crystal & symmetry & experimental value & method & r²SCAN energy gap with spin-orbit interaction [eV] \\
\hline
Na3PaGe2S6 & C2/m & - & r²SCAN+SOC & 1.29 \\
Na3LiPt2O6 & C2/m & - & r²SCAN+SOC & 2.18 \\
InGeO3 & C2/c & - & r²SCAN+SOC & 2.19 \\
BiAlO3 & R-3 & - & r²SCAN+SOC & 3.31 \\
ThSnI6 & P-31c & - & r²SCAN+SOC & 1.95 \\
Ca2Mg(CO3)3 & P31c & - & r²SCAN+SOC & 5.36 \\
Na2MgThS4 & P2/m & - & r²SCAN+SOC & 2.68 \\
Ba2(O2)F2 & C2/m & - & r²SCAN+SOC & 3.86 \\
Sr3Mg2Cu2Sb4 & P-3m1 & - & r²SCAN+SOC & 0.35 \\
wolframite-type ScNbO4 & - & optical gap 4.8 eV (from a fit with excitons, not a Tauc plot, at room temperature, by diffuse reflectance, on a powder) & r²SCAN+SOC & 3.99 \\
Cs2GeH4 & P21/m & - & r²SCAN+SOC & 2.37 \\
PbCd2HfO6 & R3 & - & r²SCAN+SOC & 1.81 \\
Cu2SiTe3 & Fdd2 & - & r²SCAN+SOC & 0.21 \\
Sr2AuAs & Fm-3m & - & r²SCAN+SOC & 0.67 \\
cubic BaSnO3 & - & band gap 3.1 eV (perovskite) & r²SCAN+SOC & 1.57 \\
BaAs2Te4 & Fdd2 & - & r²SCAN+SOC & 0.50 \\